Simulation summary

indium vanadium fluoride (InVF<sub>6</sub>) (P-31c, No. 163); r2SCAN+U; mean In Bader volume: 11.2 Å³; mean V Bader volume: 7.7 Å³; mean F Bader volume: 14.3 Å³
zinc-blende MgSe (F-43m); HSE06+D3; calculated band-gap energy: 3.8 eV [lab value: band gap = 4.0 eV (zincblende)]
praseodymium rhenium silicide (Pr<sub>2</sub>Re<sub>3</sub>Si<sub>5</sub>) (P4/mnc, No. 128); r2SCAN; Pr-5d N(E<sub>F</sub>) per eV per Pr atom: 0.37; Re-5d N(E<sub>F</sub>) per eV per Re atom: 0.68; Si-3p N(E<sub>F</sub>) per eV per Si atom: 0.12
intermetallic La<sub>5</sub>Co<sub>5</sub>Ga (Cmcm, No. 63); r2SCAN; average volume per atom: 22 Å3/atom
alpha-Zn<sub>2</sub>V<sub>2</sub>O<sub>7</sub>, under 4.5 GPa pressure; vdW-DF-cx; calculated smallest direct gap: 2.195 eV
SrPuO<sub>2</sub>(TeO<sub>3</sub>)<sub>2</sub> (C2/m, No. 12); r2SCAN+rVV10; energy above the convex hull: 106 meV per atom; crystal binding energy relative to isolated atoms: 4.90 eV per atom; calculated density: 6.21 g/cm^3; formation energy E<sub>f</sub> calculated with spin–orbit coupling (SOC): -2.134 eV per atom
Kr (Fm-3m, No. 225), (111) biaxial strain, ε = +1%; HSE06+D3; electron effective mass m*: 0.52 m_0 [lab value: unstrained Kr (solid, Fm-3m): electron mass = 0.5 m_e (from Wannier series of methyl iodide impurity, impurity absorption spectra)]
intermetallic Mn<sub>2</sub>Zn<sub>6</sub>Al (Fmmm, No. 69); r2SCAN; E<sub>form</sub>: -0.1 eV per atom
delta-AuSn (P63/mmc); optB86b-vdW; E<sub>form</sub>: -0.2 eV per atom [lab value: formation enthalpy = -30.5 kJ/mol (at 273 K, by metal solution calorimetry)]
Sc<sub>6</sub>As<sub>2</sub>P<sub>3</sub>Se (C2/m, No. 12); r2SCAN; shortest Sc–P distance: 2.63 Å; shortest Sc–As distance: 2.72 Å; shortest Sc–Se distance: 2.77 Å
intermetallic Zr<sub>2</sub>ScFe<sub>3</sub>Pt<sub>6</sub> (C2/m, No. 12); LDA (remark: doubtful: it includes the strain energy of another functional's geometry); E<sub>form</sub>: -0.7 eV per atom
P<sub>2</sub>S<sub>7</sub> (P-1, No. 2), temperature: 300 K; r2SCAN+rVV10; median phonon group velocity (heat-carrying modes, κ<sub>max</sub> direction): 1.3 km s⁻¹; median relaxation time τ of the heat carriers in the direction of maximum thermal conductivity: 5.2 ps
indium gallium antimonide (InGa<sub>2</sub>Sb<sub>3</sub>) (Cc, No. 9); r2SCAN+rVV10 and r2SCAN; single-crystal elastic constant C44: 26.7 GPa; single-crystal elastic constant C55: 26.3 GPa; single-crystal elastic constant C66: 32.4 GPa; single-crystal elastic constant C15: 8.5 GPa; single-crystal elastic constant C25: -8.2 GPa; single-crystal elastic constant C35: 0.1 GPa
Li2UPd5 (I4/mmm); r2SCAN; U-6d N(E<sub>F</sub>) per eV per U atom: 0.49; U-5f N(E<sub>F</sub>) per eV per U atom: 0.48; Pd-4d N(E<sub>F</sub>) per eV per Pd atom: 0.13
vanadium titanium carbide (VTi<sub>5</sub>C<sub>6</sub>) (C2/m, No. 12), (100) biaxial strain, ε = +1.5%; PBEsol+DMFT; largest persistent d-electron local moment in the paramagnet: 0.060 μB; highest instantaneous on-site magnetic moment of the d electrons: 1.706 μB; quasi-particle mass in units of the bare band mass: 1.092
platinum tin fluoride (PtSnF<sub>6</sub>) (C2/m, No. 12); r2SCAN+rVV10; mean Pt Bader volume: 21.1 Å³; mean Sn Bader volume: 9.5 Å³; mean F Bader volume: 13.8 Å³
(031) Y<sub>3</sub>MgRuIr<sub>2</sub>Zn<sub>2</sub> surface (Amm2, No. 38), MgZn-terminated, with RuIr<sub>2</sub> beneath; r2SCAN; WF: 4.0 eV
Na2ThAs2 (P-3m1); r2SCAN (remark: doubtful); m<sub>h</sub>* (harmonic average over directions): 1.000 m_0
LaGaO3 (Pm-3m); r2SCAN; pressure shift rate of the highest-frequency vibrational mode: 6.5 cm-1/GPa; Grüneisen parameter of the highest-frequency mode: 1.98; γ<sub>min</sub> for phonon modes with ω ≥ 50 cm-1: 1.17; bulk modulus B: 200 GPa [lab value: LaGaO3 (Pnma): bulk modulus = 172 GPa (isothermal equation of state from diffraction to 2.2 GPa)]
intermetallic Mn<sub>4</sub>Pd<sub>5</sub>Au (C2/m, No. 12); r2SCAN; average Mn Bader charge: 0.86 e; average Pd Bader charge: -0.55 e; average Au Bader charge: -0.70 e
PdC10N2H10Cl4 (C2/m); r2SCAN+rVV10; energy above the convex hull: 180 meV per atom; crystal binding energy relative to isolated atoms: 4.68 eV per atom; calculated density: 2.22 g/cm^3
barium nickel platinum silicide (Ba<sub>2</sub>NiPt<sub>6</sub>Si) (R-3m, No. 166); r2SCAN; bare conduction-electron plasma energy E<sub>p</sub>: 2.61 eV; smallest principal Drude plasma energy ħω_p: 1.13 eV; energy of the lowest plasmon mode: 21.43 eV; negative of the ratio of the real to the imaginary part of the permittivity at 633 nm: 0.05; solar absorptance at zero transmittance: 45 %; light transmittance τ<sub>v</sub> of a 10 nm layer: 24 %
rhodium gold silicide (Rh<sub>2</sub>AuSi<sub>4</sub>) (R-3m, No. 166); r2SCAN; width of the hyperbolic region: 0.00 eV; average interband ε₂ between 800 and 2500 nm: 22
CmPS<sub>3</sub> (Pna2<sub>1</sub>, No. 33); r2SCAN+rVV10; calculated band-gap energy: 1.0 eV